According to DFT-PBE, monoclinic NiRh3Pt [Cm, No. 8] has a ΔEf of 0.0 eV atom⁻¹.
At the revPBE level, C15 HfZn2 [Fd-3m] (+1.6% biaxial strain in the (001) plane, other dimensions held) shows an electronic DOS in a window of about ±0.2 eV centered on the Fermi energy of 1.155 states/eV per atom, a strain energy Es of 6.476 meV/atom and a direction-averaged in-plane stress σip (positive for tension) of 3.651 GPa.
At the DFT-PBE level, tetragonal CaB2O4 [I-4, No. 82] shows a theoretical density of 3.08 g/cc, a signed distance to the hull of all other phases (positive above) of 94 meV/atom and a crystal binding energy relative to isolated atoms of 6.47 eV atom⁻¹. Experiment gives CaB2O4 (calciborite, Pccn) a density of 2.88 g/cm³ (measured specific gravity).
According to DFT-r2SCAN, tetragonal Ni2MnGa [I4/mmm, No. 139] has a largest atom-resolved magnetic moment of 3.62 μB, a saturation magnetic polarisation Js of 1.15 T and a magnitude of the spin polarization at the Fermi level of 2 %. Experimentally, Ni2MnGa (14M martensite) has a saturation magnetisation of 0.603 T (nominal composition). Experimentally, Ni2MnGa (tetragonal martensite) has an ordered moment of 2.83 μB (for Mn, extrapolated to 0 K by fit, polarised neutron scattering).
At the a learned potential, quasi-harmonic to first order, on a structure that the potential relaxed and DFT didn't level, tetragonal MoCu2Al4 [I4/mmm, No. 139] shows a direction-averaged linear CTE at 300 K (MLIP) of 10.1 ppm/°C, an average coefficient of linear thermal expansion between 300 and 1000 K from a machine-learned interatomic potential of 10.9 ppm/°C, a mean Grüneisen constant at 300 K using a machine-learned force field of 1.56, a thermal pressure coefficient αK_T at 300 K (MLIP) of 3.79 MPa/K, an αa(300 K) from a machine-learned interatomic potential of 9.7 ppm/°C and a linear thermal expansivity parallel to b at T = 300 K (machine-learned force field) of 9.7 ppm/°C.
At the rev-vdW-DF2 level, a 2D slab of orthorhombic GeS (1 layer) shows a cleavage energy of 0.5 J/m2.
According to DFT-r2SCAN, HgZn(SeCN)4 [I-4] has an average volume per atom of 22 A^3/atom. In experiments on it, the volume is 21.32 Å³/atom (293 K, diffraction).
At the DFT-r2SCAN level, tetragonal TbNi2P2 [I4/mmm, No. 139] shows a theoretical density of 8.06 g/cc, a signed distance to the hull of all other phases (positive above) of -15 meV/atom and a DOS at the Fermi level of 0.30 per eV per atom.
According to DFT-r2SCAN, trigonal LiPbBO3 [P3, No. 143] has an average volume per atom of 15 A^3/atom.
According to r²SCAN+rVV10, Hf2TiN2Cl2 [R3m] has a theoretical density of 8.11 g/cc, a signed distance to the hull of all other phases (positive above) of 101 meV/atom, a crystal binding energy relative to isolated atoms of 6.24 eV atom⁻¹ and a DOS at the Fermi level of 0.25 per eV per atom.
At the VASP (LDA) level, 32 nm P-doped Si (4×10²⁰ cm⁻³) on In-doped Si (4×10¹⁸ cm⁻³) after annealing at 1188 °C for 0.001 s shows an advance of the dopant front during drive-in of 2.48 nm, a sheet resistance of 160 Ω/sq, a profile abruptness at Xj of 0.575 nm/decade and an activated dopant concentration at the surface of 32.7 10¹⁹ cm⁻³.
At the DFT (LDA) level, a 2D slab of rhombohedral Bi2Te2S [R-3m, No. 166] (1 layer) shows a cleavage energy of 0.3 J/m2.